hexagonal VS<sub>2</sub> (vanadium disulfide) (space group P-6m2) was studied in LDA, where its magnetic moment equals 0.03 μB/atom. Within PBEsol, tetragonal GaInCo<sub>2</sub>Ir<sub>2</sub>Hf<sub>2</sub> (space group I-4) is found to have a magnetic moment of 0.24 μB/atom. Within r²SCAN+rVV10, monoclinic Ti<sub>2</sub>CoTe<sub>5</sub> (space group P2<sub>1</sub>/m) (remark: the magnetic order is undecided) is found to have a magnetic moment of 0.00 μB/atom. orthorhombic CuPSe (space group Pnma) was studied in r2SCAN, where its magnetic moment equals 0.00 μB/atom. AgInGeSe4 (space group I-4) was studied in HSE06+D3, where its magnetic moment equals 0.00 μB/atom. Within r²SCAN+U+rVV10, RbSrMnCl5 (space group C2/c) is found to have a magnetic moment of 0.62 μB/atom. hexagonal Fe<sub>3</sub>S<sub>4</sub> (iron(II,III) sulfide) (space group P6<sub>3</sub>/m) was studied in PBEsol, where its magnetic moment equals 0.53 μB/atom. Experiment gives Fe3S4 (Fd-3m) a saturation moment per atom of 0.5343 μB (powder, 5 K, magnetometry). Within r2SCAN, NiRh4Pd (space group P4/mmm) is found to have a magnetic moment of 0.56 μB/atom.